Simulation summary

MACE-MPA-0 (machine-learned potential) gives NiAuAgIn2 in P3m1 a cell volume per atom of 19.8 Å³ per atom.
DFT-HSE06 predicts that sulvanite Cu3VS4 (remark: without LO-TO splitting) has an ω_max(Γ) of 463 cm⁻¹.
DFT-r2SCAN predicts that Ag2ZnGeS4 in Pmn2_1 has a n(Ge 4p) per atom summed over filled states of 2.2, a n(S 3p) per atom summed over filled states of 4.9 and a band center ε_3p − E_VBM of occupied S states of -3.27 eV.
r2SCAN+rVV10 gives an Al(111)/MoSi2(101) (molybdenum disilicide type) stack an ideal work of separation of 2.47 J/m^2, a work of adhesion (capped at twice the metal surface energy) of 2.06 J/m^2, an equilibrium wetting angle θ_eq of 0 ° and a film–substrate separation of 1.94 Å.
r2SCAN+rVV10 with HSE06 band edges gives R3c BiFeO3(11-20) on P42/mnm SnO2(100) a barrier height for holes going from BiFeO3 to SnO2 of 0.905 eV and a barrier height for electrons going from SnO2 to BiFeO3 of 1.43 eV.
HSE06+SOC predicts that Ba2Mg2P3 in C2/m has an intrinsic Seebeck coefficient at 600 K with DOS scattering of -239 μV K⁻¹ and an intrinsic Seebeck coefficient at 900 K with DOS scattering of -219 μV K⁻¹.
r2SCAN+U predicts that Sr2CoF6 in P2_1/c has a ⟨μ_spin(Co)⟩ including induced moments of 3 μB.
DFT-PBEsol predicts that In3AlP3Sb in Pmm2 has a minimum optical phonon frequency ω_min at the Γ point (imaginary modes negative) of 58.97 cm⁻¹.
DFT-r2SCAN predicts that NaLiCd2F6 in R3 has an electron effective mass m* of 0.53 m_0.
DFT-r2SCAN gives Zr3Co3Zn in Cmcm a V_zz at the Zn nucleus of 8.70 ×10²¹ V/m², a Zn-site field-gradient asymmetry parameter of 0.51, a magnitude of e²qQ/h at the Zn site of 25.7 MHz and a highest Zn NQR frequency of 7.37 MHz.
r2SCAN+rVV10 gives Cu2ZnGeTeS3 in P1 a density ρ of 5.02 g/cm3, an energy relative to competing phases of 48 meV per atom and a cohesive energy of 3.66 eV/atom.
DFT-HSE06 gives CeRhAsN in P4/nmm a calculated bandgap energy of 0.00 eV.
DFT-r2SCAN predicts that La3Ru8B6 in Fmmm has a density ρ of 8.98 g/cm3, an energy relative to competing phases of 42 meV per atom, a cohesive energy of 6.32 eV/atom and a DOS at the Fermi level of 0.70 per eV per atom.
DFT-PBEsol gives In4AlP4As in I-4m2 (at 1 GPa) a minimum optical phonon frequency ω_min at the Γ point (imaginary modes negative) of 45.27 cm⁻¹.
DFT-r2SCAN gives MoIrAu in P2_1/m a Debye temperature from elastic constants of 295.0 K.
r2SCAN+rVV10 gives BaYTe2 in R3m an interband part of Im ε(ω) at a photon energy of 0.5 eV of 4.4, an interband part of Im ε(ω) at a photon energy of 0.75 eV of 17, an interband part of Im ε(ω) at a photon energy of 1 eV of 8.9, an interband part of Im ε(ω) at a photon energy of 1.25 eV of 4.3, an interband part of Im ε(ω) at a photon energy of 1.5 eV of 3.0 and an interband part of Im ε(ω) at a photon energy of 2 eV of 1.2.
r2SCAN+SOC predicts that CsAsBrF3 in P-1 has a hole-band spin splitting of 0.00 meV, a valence-band spin-splitting coefficient α of 0.00 eV Å, a conduction band spin-splitting energy of 0.00 meV and a conduction-band spin-splitting constant α of 0.00 eV Å.
r2SCAN+U gives Cs2U3MoO12 in R-3m a magnetic moment per atom of 0.11 μB per atom.
DFT-r2SCAN gives Mo2B3(131) surface in Cmcm (top layer B, then MoB, B and Mo) a tensile surface stress τ averaged over in-plane directions of 5.4 N/m.
DFT-HSE06 predicts that NiAsF in P2_1 has a calculated minimum direct band gap of 1.06 eV.
DFT-HSE06 predicts that NiSb2O6 in P321 has a calculated bandgap energy of 1.80 eV. Experimentally, NiSb2O6 (tetragonal trirutile, P42/mnm) has a band gap of 3.2 eV (powder, nanostructure, UV-vis absorption).
r2SCAN+rVV10 gives Sr6S5 in C2/m a n(S 3p) per atom summed over filled states of 5.4 and a band center ε_3p − E_VBM of occupied S states of -3.75 eV.
DFT-r2SCAN gives Lu2TiO5 in Pnma an optical dielectric constant of 4.68, an ionic contribution to the dielectric constant of 23.9, an optical refractive index of 2.16, a birefringence Δn of 0.130, a sub-bandgap reflectance of 0.135 and a clamped-ion polarisability of 12.9 Å³ per formula unit.
r2SCAN+rVV10 predicts that ZrSnTe3 in Pnma has a single-crystal elastic constant C44 of 11.2 GPa, a single-crystal elastic constant C55 of 12.7 GPa and a single-crystal elastic constant C66 of 24.2 GPa.